DFT results

Task: estimate the r2SCAN result for NiSi2 [Fm-3m].
Answer: elastic stiffness c44 88.42 GPa, Poisson's ratio (Voigt–Reuss–Hill average) 0.339, longitudinal sound speed in the polycrystalline material 7.034 km s⁻¹, shear sound speed (polycrystalline) 3.473 km s⁻¹ and θ$_D$^el 493.6 K

Task: estimate the r2SCAN result for Ag$_2$As$_2$HfO$_6$ [C2/m].
Answer: heat of formation -1.68 eV/atom

Task: estimate the r2SCAN result for the (21-30) surface of BaMg6Ag4 [P-6m2].
Answer: surface energy per unit area 0.76 J m⁻²

Task: estimate the r2SCAN result for AuCu$_4$Pd$_3$ [P4/mmm].
Answer: reflectivity at 450 nm 56 %, reflectivity at 550 nm 61 %, reflectivity at 633 nm 65 % and reflectivity at 650 nm 66 %

Task: estimate the HSE06 + spin-orbit coupling result for BeCu$_2$SnTe$_4$ [I$\bar{4}$].
Answer: undoped conductivity σ divided by scattering time τ at 300 K 1.9e-05 ×10¹⁸ per Ω m s, undoped conductivity σ divided by scattering time τ at 600 K 0.016 ×10¹⁸ per Ω m s and undoped conductivity σ divided by scattering time τ at 900 K 0.20 ×10¹⁸ per Ω m s

Q: What does r2SCAN give for Al4N3P [Pm]?
A: The heat of formation is -1.15 eV/atom.

Q: What does PBEsol give for LiAg2NbSe4 [P-42m]?
A: The heat of formation is -0.58 eV/atom.

Task: estimate the r2SCAN result for Bi$_2$InMgMn$_4$Pd$_8$ [C2/m].
Answer: D(E) averaged from about 0.4 eV below to about 0.4 eV above E$_F$ 0.360 states/eV per atom, near-E$_F$ spin polarization -12.05 % and maximum spin magnetic moment on a single atom 4.344 μ_B

Task: estimate the r²SCAN + spin-orbit coupling result for ordered Sn$_{0.25}$Ge$_{0.75}$Te [R3m] (remark: The undoped crystal's own electrons and holes change the coefficient by 10 μV/K or more up to 10¹⁸ per cm³ at 300 K, up to 10¹⁹ at 600 K and up to 10¹⁹ at 900 K, and the second set's often at heavier doping and lower temperature too. Those values hang on the gap, and on giving electrons and holes the same relaxation time. r2SCAN usually makes a gap too narrow. HSE06 gives these bands a gap of 0.17 eV).
Answer: thermoelectric power of the undoped crystal parallel to the a axis at 300 K 109 μV K⁻¹, thermoelectric power of the undoped crystal parallel to the a axis at 600 K 80 μV K⁻¹, thermoelectric power of the undoped crystal parallel to the a axis at 900 K 92 μV K⁻¹, S$_c$ (undoped, 300 K) -7 μV K⁻¹, S$_c$ (undoped, 600 K) -49 μV K⁻¹ and S$_c$ (undoped, 900 K) -52 μV K⁻¹

Q: What does MACE-MPA-0 (machine-learned potential) give for rhombohedral BiFeO3 [R3c] (remark: without LO-TO splitting)?
A: The highest phonon wavenumber at q = 0 (without LO–TO splitting) is 558 cm⁻¹.
In the lab, BiFeO3 (R3c) shows a highest zone-centre phonon of 598.84 cm⁻¹ (R3c, E mode, highest Raman-active mode).

Task: estimate the r2SCAN result for BaGeLi$_2$S$_4$ [I$\bar{4}$2m].
Answer: absolute value of the nuclear quadrupole coupling constant of barium 11.7 MHz, maximum barium nuclear quadrupole resonance (NQR) frequency 5.83 MHz, electric field gradient (EFG) V$_{zz}$ at germanium nuclei -0.075 ×10²¹ V/m², Ge-site field-gradient asymmetry parameter 0.00, absolute value of the nuclear quadrupole coupling constant of germanium 0.355 MHz and maximum germanium nuclear quadrupole resonance (NQR) frequency 0.059 MHz

Task: estimate the r2SCAN result for C$_3$Hf$_5$O$_2$Zr [P1].
Answer: density 11.96 g/cc, average distance from each atom to its closest neighbor 2.247 Å, length of lattice vector a 5.615 Å, lattice parameter b 5.640 Å, length of lattice vector c 5.652 Å and Zr–neighbour distance averaged over the 5 closest atoms 2.322 Å

Task: estimate the r²SCAN + spin-orbit coupling result for K$_5$OTl$_3$ [Cmcm].
Answer: valence-band spin splitting 0.00 meV, linear-in-k valence-band spin-splitting parameter 0.00 eV Å, spin splitting of the conduction band 0.00 meV and k-linear conduction-band spin-splitting coefficient 0.00 eV Å

Task: estimate the r2SCAN result for Au$_6$CaSr$_5$ [Immm].
Answer: real relative permittivity (n² − k²) at 633 nm -4.5 and imaginary part of the dielectric function at 633 nm 4.6

Task: estimate the r²SCAN+rVV10 result for R-13 [Cmc2$_1$].
Answer: electron effective mass m* 2.40 m0

Task: estimate the r²SCAN shifted to the HSE06 gap result for HfMgNa$_2$S$_4$ [P2/m].
Answer: computed offset of the absorption onset above the band gap 0.08 eV, direct-transition absorption onset at α = 10 × 10⁴ cm⁻¹ 3.63 eV, direct-transition absorption coefficient α(589 nm) 0.00 per μm and theoretical maximum power conversion efficiency of a 0.5 μm thick solar cell from direct absorption 14.1 %

Task: estimate the r2SCAN result for In$_5$La$_6$Zn [Cmmm].
Answer: C44 39.3 GPa, C55 40.6 GPa and C66 8.7 GPa

Task: estimate the r2SCAN result for Co$_3$Mn$_4$Rh [I4/mmm].
Answer: unscreened free-carrier plasma energy ħω_p 4.43 eV, lowest principal unscreened plasma frequency 4.36 eV, lowest plasmon frequency 9.24 eV, opaque-surface solar absorptance α$_{sol}$ 42 %, daylight transmission at 10 nm thickness 21 % and hyperbolic spectral bandwidth Δ(ħω) 0.00 eV

Task: estimate the r2SCAN result for Sr2ScGeS5 [Cmc21].
Answer: absolute value of the nuclear quadrupole coupling constant of germanium 39.2 MHz and maximum germanium nuclear quadrupole resonance (NQR) frequency 6.19 MHz

Q: What does HSE06 give for strontium hydride bromide [P4/nmm]?
A: The computed E$_g$ (direct) is 4.79 eV and the computed band gap including spin-orbit coupling is 4.76 eV.

Q: What does r2SCAN give for K2SICl3Br2 [Fmm2]?
A: The density is 3.079 g/cc, the average distance from each atom to its closest neighbor is 2.696 Å, the length of lattice vector a is 10.08 Å, the lattice parameter b is 10.41 Å, the length of lattice vector c is 10.35 Å and the K-site bond length averaged over the 12 nearest neighbours is 3.637 Å.

Task: estimate the r²SCAN + spin-orbit coupling result for OSeSr$_2$ [P4/nmm].
Answer: valence-band spin splitting 0.00 meV, linear-in-k valence-band spin-splitting parameter 0.00 eV Å, spin splitting of the conduction band 0.00 meV and k-linear conduction-band spin-splitting coefficient 0.00 eV Å

Task: estimate the r2SCAN result for Ga$_3$Rh$_2$ [P$\bar{3}$m1].
Answer: reflectance trough wavelength 690 nm and reflectance at the dip 46 %

Q: What does r²SCAN+rVV10 give for Cs(NH3)OH [C2/m]?
A: The energy above the hull (EAH) is 24 meV atom⁻¹, the atomisation energy per atom is 3.37 eV/atom and the density is 3.20 g/cc.

Q: What does PBEsol give for BeCdHg$_2$Te$_4$ [I$\bar{4}$]?
A: The elastic stiffness c13 is 38.15 GPa, the elastic stiffness c33 is 61.11 GPa, the elastic stiffness c44 is 24.83 GPa, the Poisson's ratio (Voigt–Reuss–Hill average) is 0.323, the longitudinal sound speed in the polycrystalline material is 3.169 km s⁻¹ and the shear sound speed (polycrystalline) is 1.619 km s⁻¹.

Task: estimate the HSE06 result for Cu$_4$Nb [I4/m].
Answer: volume 13.1 Å³ per atom

Q: What does PET-OMat-S (machine-learned potential) give for NiSn [P63/mmc]?
A: The volume is 17.4 Å³ per atom.
Experiment gives it a volume of 18.18 Å³/atom (diffraction).

Task: estimate the r²SCAN+rVV10 result for BrClHTm [P6$_3$mc].
Answer: heat of formation -1.93 eV/atom

Q: What does PBEsol give for Co$_2$Cu$_6$Ni$_5$Pt$_3$ [P1]?
A: The volume is 11.7 Å³ per atom.

Q: What does r²SCAN+rVV10 give for BaBr$_6$SnSr [P4$_2$nm]?
A: The absolute value of the nuclear quadrupole coupling constant of strontium is 12.8 MHz, the maximum strontium nuclear quadrupole resonance (NQR) frequency is 1.98 MHz, the electric field gradient (EFG) V$_{zz}$ at tin nuclei is -1.40 ×10²¹ V/m² and the Sn-site field-gradient asymmetry parameter is 0.51.

Q: What does r²SCAN+U give for Ba$_2$O$_6$UYb [P$\bar{1}$]?
A: The magnetic moment on the ytterbium atom is 0.94 μ_B and the magnetic moment on the uranium atom is -0.89 μ_B.

Q: What does r2SCAN give for LaAu2Al4Si [P4/nmm]?
A: The CIE 1976 lightness is 76, the a* (CIELAB colour) is 0.00, the CIELAB yellow-blue coordinate b* is 0.00 and the C*$_{ab}$ is 1.